r²SCAN predicts that HfTi5C5 (space group C2/m) has a calculated VBM–CBM gap of 0.0 eV. HSE gives Sr3Hf2ZrAs6 (space group C2/m) a calculated VBM–CBM gap of 0.0 eV. HSEsol gives a (110)-oriented surface of Pt₅Ru (space group P4/mmm, tetragonal) (3.9 Å slab) a calculated VBM–CBM gap of 0.0 eV. WC gives MoS2 (space group Pa-3) (at 2 GPa) a calculated VBM–CBM gap of 0.0 eV. r²SCAN gives ordered Zr₀.₇₅Ti₀.₂₅O₂ (space group I4̄2m, tetragonal) ((001) in-plane biaxial strain of +1.6%, no out-of-plane cell relaxation) a calculated VBM–CBM gap of 3.7 eV. EV93 predicts that InGaS3 (space group Cmc21) has a calculated VBM–CBM gap of 2.3 eV. In the lab, InGaS3 (P61) shows a band gap of 2.73 eV (imaging spectroscopic ellipsometry). HSE gives BaSe (space group Cmcm, orthorhombic) a calculated VBM–CBM gap of 2.6 eV. When BaSe (Fm-3m) is measured, the band gap is 3.7 eV. an optimally tuned hybrid with spin-orbit coupling gives Cu₃LiS₄Ti (space group P4̄3m, cubic) (single point on the r2SCAN geometry) a calculated VBM–CBM gap of 2.8 eV. Experimentally, it has a band gap of 2.23 eV (powder, diffuse reflectance). r²SCAN gives ordered Mg₂.₅Zn₀.₅Ga (space group P6₃/mmc, hexagonal) a calculated VBM–CBM gap of 0.0 eV. HSE predicts that C₂₂H₂₀CuN₄O₆ (space group P1̄, triclinic) has a calculated VBM–CBM gap of 3.3 eV. HSE gives Al₂Br₄HgSn (space group C2/m, monoclinic) a calculated VBM–CBM gap of 0.0 eV. PBEsol+SOC predicts that CoNiPt₂ (space group P4/mmm, tetragonal) has a calculated VBM–CBM gap of 0.0 eV. HSE03 gives Hf₂La₂O₅Se₂ (space group I4/mmm, tetragonal) (+1.5% biaxial strain parallel to (001)) a calculated VBM–CBM gap of 2.7 eV. r2SCAN+rVV10 gives AlC₃Y₃ (space group Pmma, orthorhombic) a calculated VBM–CBM gap of 0.0 eV. DD-RSH-CAM gives ordered AlAs₀.₈Sb₀.₂ (space group I4̄m2, tetragonal) (uniaxial strain ε = -0.5% along [001]) a calculated VBM–CBM gap of 1.8 eV. GLLB-SC predicts that InTaO4 (space group Cmmm) (+2% uniaxial strain along [100], other dimensions held) has a calculated VBM–CBM gap of 4.7 eV. HSE predicts that BeHg₂Te₄Zn (space group R3m, rhombohedral) has a calculated VBM–CBM gap of 0.9 eV. r²SCAN predicts that Ge₃NiRh₂ (space group P3̄m1, trigonal) has a calculated VBM–CBM gap of 0.0 eV. HSE gives Ca₃In₂O₁₈Se₆ (space group R3̄c, rhombohedral) a calculated VBM–CBM gap of 5.3 eV. vdW-DF-C09 gives Au₂Pt (space group P3̄m1, trigonal) a calculated VBM–CBM gap of 0.0 eV. r2SCAN+rVV10 gives Ba₄KOSb₃ (space group I4/mcm, tetragonal) a calculated VBM–CBM gap of 1.3 eV. HSE gives Bi₃Se₆Y (space group R3̄, rhombohedral) a calculated VBM–CBM gap of 1.9 eV. GGA-PBEsol gives CuRh₄Sc₅ (space group P4/mmm, tetragonal) (in the unit cell of Sc₅Co₄Cu) a calculated VBM–CBM gap of 0.0 eV. r²SCAN gives ordered InAs₀.₂Sb₀.₈ (space group I4̄, tetragonal) a calculated VBM–CBM gap of 0.0 eV.